Computed values

Calculations on triclinic C21H44LiN3Si2 (space group P1, #1) with r²SCAN+rVV10 yield a 1s orbital population per H atom (occupied states) of 0.7 and an occupied H 1s band center relative to the valence band maximum of -5.33 eV. Calculations on trigonal Ba3LaNb2O9 (space group P-3m1, #164) with r2SCAN yield a bulk modulus K of 128 GPa. With r2SCAN, we obtain for monoclinic Li2ZrS3 (space group C2/m, #12) a hole effective mass at 2° from the normal to the ab plane of 0.74 mₑ, an effective mass of holes at 2° to the a-axis of 1.1 mₑ and a hole effective mass along [010] of 1.1 mₑ. Calculations on rock-salt barium selenide with B3LYP yield a computed Eg of 3.24 eV. Experiment gives BaSe (Fm-3m) a band gap of 3.58 eV. With r²SCAN + SOC, we obtain for p-type conduction in rhombohedral Ba3Sc4O9 (space group R-3, #148) a thermopower at 600 K for a doping level of 1e+18 cm⁻³ of 745 μV K⁻¹, a thermopower at 600 K for a doping level of 1e+19 cm⁻³ of 547 μV K⁻¹, a thermopower at 600 K for a doping level of 1e+20 cm⁻³ of 354 μV K⁻¹ and a thermopower at 600 K for a doping level of 1e+21 cm⁻³ of 188 μV K⁻¹. With r2SCAN, we obtain for the complex formed by aluminum incorporated on the zirconium sublattice and strontium incorporated on the hafnium sublattice in ordered Hf0.5Zr0.5O2 (space group Pc, #7) (ordered arrangement of the alloy atoms) a metastable E(-2/-3) - E_VBM of 0.83 eV. Calculations on rhombohedral SrTi(BO3)2 (space group R-3, #148) with r2SCAN yield a formation energy of -3.05 eV atom⁻¹. Calculations on cubic Li6NO5I (space group F-43m, #216) with SevenNet-l3i5 (machine-learned potential) yield a lowest Γ-point phonon frequency excluding acoustic modes (imaginary reported as negative) of 132.7 cm⁻¹. Calculations on a (114) slab of orthorhombic Pd4InAs (space group Pnma, #62) with BEEF-vdW, on RPBE's structures yield a BEEF-vdW-computed energy of adsorption for CO of -1.25 eV. With PET-OMat-S (machine-learned potential), we obtain for cubic MoPd12 (space group Im-3, #204) a formation energy of -0.02 eV atom⁻¹. With HSE06, we obtain for trigonal La2Y3LuO9 (space group P3m1, #156) ((10-10) plane strained biaxially by +1.6%, remaining dimensions unchanged) a computed Eg of 5.57 eV. Calculations on orthorhombic calcium indate (CaIn2O4) (space group Pnma, #62) with r2SCAN yield a hole effective mass along the c axis of 3.0 mₑ, a hole effective mass along [010] of 4.4 mₑ and an a-axis hole mass mh,a of 9.2 mₑ.